intermetallic Ir3Ni (No. 187) was studied in DFT (PBEsol), where its entropy at 298.15 K equals 141.12 J/(mol K). Within PET-OMAD-S (machine-learned potential), WZ indium(III) phosphide (InP) is found to have an entropy at 298.15 K of 65.14 J/(mol K). Experiment gives InP (F-43m) a standard entropy of 59.8 J/(mol K) (298.15 K, evaluated compilation).